Calculated properties

| Formula | Symmetry | System | expt. | Theory | Result |
|---|---|---|---|---|---|
| LaCo2Ga2B | P4/mmm | strained +1.12% in shear between [100] and [001] | - | PBEsol+DMFT | electronic heat capacity coefficient γ 31.974 mJ/(mol K²) |
| Ni2BeSi | Fm-3m | - | - | PET-OMat, by thermodynamic integration | melting point by a universal potential 1498 K; heat of fusion by a universal potential 88.8 kJ/mol; change of volume on melting by a universal potential 6.9 % |
| Co3Si | Cmcm | - | - | PBEsol+DMFT | electronic heat capacity coefficient γ 48.32 mJ/(mol K²) |
| V6RhGa | Pm-3 | - | - | PBEsol+DMFT | electronic heat capacity coefficient γ 29.624 mJ/(mol K²) |
| W7Ni | I4/mmm | - | - | PBEsol+DMFT | electronic heat capacity coefficient γ 9.416 mJ/(mol K²) |
| Sr2AgSn2 | C2/m | - | - | r2SCAN | energy above hull 15 meV/atom; cohesive energy 3.25 eV/atom; states at Fermi level 0.37 per eV per atom; unenhanced Sommerfeld coefficient 4.40 mJ/(mol K²); density 5.69 g/cm³; formation energy with spin-orbit coupling -0.652 eV/atom |
| Co2Ge | Pnma | +0.8% uniaxial strain along [010] | - | PBEsol+DMFT | electronic heat capacity coefficient γ 19.428 mJ/(mol K²) |
| Ba2GaAl4Si3 | P-4m2 | - | - | r2SCAN | energy above hull 90 meV/atom; cohesive energy 3.83 eV/atom; states at Fermi level 0.32 per eV per atom; unenhanced Sommerfeld coefficient 7.6 mJ/(mol K²); density 4.02 g/cm³ |
| (100) LaRuFeP2 surface | I-4m2 | film thickness 5.9 Å | - | PBEsol+DMFT | electronic heat capacity coefficient γ 14.160 mJ/(mol K²) |
| TiRh6Zn5 | Cmmm | - | - | r2SCAN | energy above hull 0.0 meV/atom; cohesive energy 4.33 eV/atom; states at Fermi level 0.35 per eV per atom; unenhanced Sommerfeld coefficient 10.0 mJ/(mol K²); density 10.21 g/cm³ |
| KAlTe2 | I4/mcm | - | - | r2SCAN, harmonic, at constant volume | harmonic heat capacity at 298 K by r2SCAN 94.8 J/(mol K) |
| V4Rh4Ir5 | I4/m | - | - | r2SCAN | energy above hull 64 meV/atom; cohesive energy 6.30 eV/atom; states at Fermi level 0.83 per eV per atom; unenhanced Sommerfeld coefficient 25.5 mJ/(mol K²); density 14.67 g/cm³; formation energy with spin-orbit coupling -0.449 eV/atom |
| Ga2TiO5 | C2/c | - | - | a learned potential, harmonic, on a structure that the potential relaxed and DFT didn't | ratio of the lowest phonon gap's upper edge to its lower (1 if there is no gap) by a learned potential 1; zero-point energy by a learned potential 72.8 meV per atom; vibrational entropy at 298 K by a learned potential 136.8 J/(mol K) |
| Sr10In2N3 | C2/m | - | - | r2SCAN+rVV10 | energy above hull 44 meV/atom; cohesive energy 3.18 eV/atom; states at Fermi level 0.06 per eV per atom; unenhanced Sommerfeld coefficient 2.2 mJ/(mol K²); density 4.14 g/cm³ |
| Sm3InN | Pm-3m | - | - | r2SCAN | isochoric heat capacity (50 K) 52.5 J/(mol K); isochoric heat capacity (100 K) 86.0 J/(mol K); isochoric heat capacity (200 K) 109.0 J/(mol K); isochoric heat capacity (298 K) 116.5 J/(mol K); isochoric heat capacity (600 K) 122.5 J/(mol K); isochoric heat capacity (1000 K) 124.0 J/(mol K) |
| Cr3Pt5 | Cmmm | - | - | r2SCAN | cohesive energy 5.26 eV/atom; states at Fermi level 0.85 per eV per atom; unenhanced Sommerfeld coefficient 16.00 mJ/(mol K²); density 16.1 g/cm³; formation energy with spin-orbit coupling -0.390 eV/atom |
| WTe2 | P-6m2 | - | WTe2 (Pmn21): standard entropy 132.7 J/(mol K) (298.15 K, adiabatic calorimetry) | r2SCAN+rVV10 | vibrational entropy (50 K) 14.4 J/(mol K); vibrational entropy (100 K) 41.4 J/(mol K); vibrational entropy (200 K) 83.7 J/(mol K); vibrational entropy (298 K) 111.6 J/(mol K); vibrational entropy (600 K) 162.6 J/(mol K); vibrational entropy (1000 K) 200.4 J/(mol K) |
| Ti2AgAu5 | Cmmm | - | - | PBEsol+DMFT | electronic heat capacity coefficient γ 21.904 mJ/(mol K²) |
| DyNiAl2 | Cmcm | - | - | r2SCAN | energy above hull 0.0 meV/atom; states at Fermi level 0.39 per eV per atom; unenhanced Sommerfeld coefficient 3.72 mJ/(mol K²); density 6.50 g/cm³ |
| Sr2Pd5In4 | Fmmm | - | - | r2SCAN | energy above hull 62 meV/atom; cohesive energy 3.72 eV/atom; states at Fermi level 0.36 per eV per atom; unenhanced Sommerfeld coefficient 9.2 mJ/(mol K²); density 7.74 g/cm³ |
| La2RhIrB2N2 | P-4m2 | - | - | r2SCAN | energy above hull 0.0 meV/atom; cohesive energy 6.55 eV/atom; states at Fermi level 0.19 per eV per atom; unenhanced Sommerfeld coefficient 3.52 mJ/(mol K²); density 9.14 g/cm³; formation energy with spin-orbit coupling -1.244 eV/atom |
| TiCrN | P4/nmm | - | - | PBEsol+DMFT | electronic heat capacity coefficient γ 4.845 mJ/(mol K²) |
| ordered Sr0.5Ca0.5F | R-3m | - | - | r2SCAN | energy above hull 81 meV/atom; cohesive energy 4.51 eV/atom; states at Fermi level 0.18 per eV per atom; unenhanced Sommerfeld coefficient 0.86 mJ/(mol K²); density 2.99 g/cm³ |
| TiSnTaS6 | R3 | - | - | PBEsol+DMFT | electronic heat capacity coefficient γ 4.005 mJ/(mol K²) |
| FePt3 | P6_3/mmc | - | FePt3 (Pm-3m): formation enthalpy -82.6 kJ/mol; FePt3 (isoferroplatinum, Pm-3m): density 18.42 g/cm³ (calculated from X-ray cell) | r2SCAN | energy above hull 48 meV/atom; cohesive energy 5.68 eV/atom; states at Fermi level 0.59 per eV per atom; unenhanced Sommerfeld coefficient 5.60 mJ/(mol K²); density 18.07 g/cm³; formation energy with spin-orbit coupling -0.231 eV/atom |
| CdSiN2 | I-42d | - | - | PBEsol | lowest optical phonon at the zone centre (negative if imaginary) 124.9 cm⁻¹; mean linear thermal expansion coefficient at 300 K 3.967 10⁻⁶/K; mean Grüneisen parameter at 300 K 0.948; heat capacity at constant pressure at 300 K 67.08 J/(mol K); entropy at 298.15 K 67.32 J/(mol K) |
| B20 NiSi | P213 | - | NiSi (Pnma): standard entropy 47.58 J/(mol K) (298.15 K, adiabatic calorimetry) | r2SCAN, harmonic | ratio of the lowest phonon gap's upper edge to its lower (1 if there is no gap) by r2SCAN 1.13; zero-point energy by r2SCAN 44.0 meV per atom; vibrational entropy at 298 K by r2SCAN 50.8 J/(mol K) |
| BaLa2Ga2As4 | Pc | - | - | PET-MAD, harmonic, at constant volume, on a structure that the potential relaxed and DFT didn't | harmonic heat capacity at 298 K by a learned potential 216.0 J/(mol K) |
| CsCoS2 | Immm | - | - | PBEsol+DMFT | electronic heat capacity coefficient γ 21.392 mJ/(mol K²) |
| NbW3 | Fm-3m | - | - | r2SCAN | energy above hull 0.0 meV/atom; cohesive energy 7.65 eV/atom; states at Fermi level 0.42 per eV per atom; unenhanced Sommerfeld coefficient 4.00 mJ/(mol K²); density 16.4 g/cm³; formation energy with spin-orbit coupling -0.052 eV/atom |
| ScAgSe2 | P-42_1m | - | - | PET-OMAD-S (machine-learned potential) | entropy at 298.15 K 153.12 J/(mol K) |
| Sc6NiTe2 | P-62m | - | Sommerfeld coefficient 60.03 mJ/(mol K²) (from 1.9 to 3 K, from the heat capacity, on a polycrystal) | r2SCAN | energy above hull 0.0 meV/atom; cohesive energy 4.45 eV/atom; states at Fermi level 1.08 per eV per atom; unenhanced Sommerfeld coefficient 22.95 mJ/(mol K²); density 4.97 g/cm³; formation energy with spin-orbit coupling -0.738 eV/atom |